optPBE-vdW gives carbon dioxide (R$\bar{3}$c, rhombohedral) (remark: without LO-TO splitting) a top zone-centre optical mode of 2349 cm^-1. As measured, CO2 (alpha-CO2 (cubic), Pa-3) has a highest zone-centre phonon of 2344 cm⁻¹ (film, 65 K, infrared transmission spectroscopy).

PBEsol gives CrOs$_3$ (Pmmn, orthorhombic) (remark: without LO-TO splitting) a top zone-centre optical mode of 269 cm^-1.

WC predicts that LaBiCu$_2$O$_4$ (P$\bar{3}$m1, trigonal) (remark: without LO-TO splitting) has a top zone-centre optical mode of 693 cm^-1.

r²SCAN+U predicts that paramontroseite vanadium dioxide (Pnma, orthorhombic) (remark: has imaginary modes; without LO-TO splitting) has a top zone-centre optical mode of 649 cm^-1. In the lab, VO2 (low-temperature phase, P21/c) shows a highest zone-centre phonon of 710 cm⁻¹ (infrared-active, E perpendicular to a_m, infrared spectroscopy).